DFT results

monoclinic BaCuIrO₆ (space group C2) | r2SCAN shifted to the HSE06 gap | refractive index (589 nm, 30° from c) 2.60 | 589 nm refractive index along an indicatrix axis inclined at 53° to a 2.89 | refractive index for 589 nm light polarised at an angle of 38° to the b-axis 3.20
orthorhombic NaGe₃P₃ (space group Pmc2₁) | r2SCAN meta-GGA | V/N 22.8 Å³/atom; vs measured: volume 22.51 Å³/atom (93 K, diffraction)
ScTaVO6 (space group P42nm) | HSE06 hybrid DFT | maximum absolute site-projected moment within V spheres 0.81 Bohr magnetons
LaPb₃ on InGaP₂ (110) | r2SCAN meta-GGA | specific interfacial energy 0.09 J/m2
rhombohedral Ca₂RhAl (space group R3m) | r2SCAN+rVV10 | unscreened plasma frequency 4.38 eV | Fermi-surface rms average of v_F 5.86 ×10⁵ m/s | ρλ 15.9 ×10⁻¹⁶ Ω m² | lowest free-carrier plasma energy 4.12 eV | maximum plasma energy ħω_p 4.51 eV | ρλ product along the best axis 15.8 ×10⁻¹⁶ Ω m²
tetragonal SrRhPdSn₂ (space group I4̄m2) | r2SCAN meta-GGA | wavelength of the reflectance dip 460 nm | dip reflectance 36 %
monoclinic TiVC (space group Cm) | r2SCAN meta-GGA | D_calc 5.176 g cm⁻³ | ⟨d_NN⟩ 2.045 Å | unit-cell parameter a 5.083 Å | b-axis length 8.892 Å | lattice parameter c 4.719 Å | conventional unit-cell parameter β 90.34 degrees
PdGe2 (space group Cmce), +3% uniaxial strain along [001] | HSE06 hybrid DFT | V/N 17.5 Å³/atom